According to Eliashberg theory (on r2SCAN's linear response, with PBEsol's spin-orbit correction), NaCl-type ThN has a Sommerfeld coefficient γ in r2SCAN, with any correction for spin-orbit coupling of 4.42 mJ/(mol K²), a superconducting temperature by anisotropic Eliashberg theory in r2SCAN, with any correction for spin-orbit coupling of 9.1 K, an electron-phonon coupling λ of 0.80, a superconducting temperature by isotropic Eliashberg theory of 8.3 K, a spread of the superconducting gap over the Fermi surface in r2SCAN, with any correction for spin-orbit coupling of 35 % and a London penetration depth without defects in r2SCAN, with any correction for spin-orbit coupling of 39 nm. When ThN (Fm-3m) is measured, the Sommerfeld coefficient is 3.12 mJ/(mol K²) and the superconducting temperature is 3.2 K.

According to r2SCAN with the coupling to phonons, rhodium germanide (RhGe) [Pnma, orthorhombic] (spin-orbit: if heavy) has a Sommerfeld coefficient γ in r2SCAN, with any correction for spin-orbit coupling of 3.46 mJ/(mol K²). Experiment gives RhGe (Pnma) a Sommerfeld coefficient of 3.54 mJ/(mol K²) (below 6 K, from the heat capacity, on a polycrystal).

According to r2SCAN with the coupling to phonons, rocksalt ZrN (spin-orbit: if heavy) has a Sommerfeld coefficient γ in r2SCAN, with any correction for spin-orbit coupling of 2.82 mJ/(mol K²). Experimentally, it has a Sommerfeld coefficient of 2.66 mJ/(mol K²) (B1, low-temperature specific heat).

At the r2SCAN with the coupling to phonons level, VSi2 [F222] (spin-orbit: if heavy) shows a Sommerfeld coefficient γ in r2SCAN, with any correction for spin-orbit coupling of 4.66 mJ/(mol K²). When VSi2 (P6222) is measured, the Sommerfeld coefficient is 6.06 mJ/(mol K²) (low-temperature specific heat).

At the r2SCAN with the coupling to phonons level, β-Ga (remark: relaxed again into space group Cmcm) shows a Sommerfeld coefficient γ in r2SCAN, with any correction for spin-orbit coupling of 1.48 mJ/(mol K²). Measurements on it find a Sommerfeld coefficient of 1.53 mJ/(mol K²) (at a low temperature, from the heat capacity, on a sample frozen from supercooled liquid).

According to r2SCAN with the coupling to phonons, YAl2Si2 [P-3m1] has a Sommerfeld coefficient γ in r2SCAN, with any correction for spin-orbit coupling of 4.63 mJ/(mol K²). Experimentally, YAl2Si2 (P-3m1) has a Sommerfeld coefficient of 5.9 mJ/(mol K²) (CaAl2Si2 type, polycrystal, trace of Al impurity, relaxation calorimetry).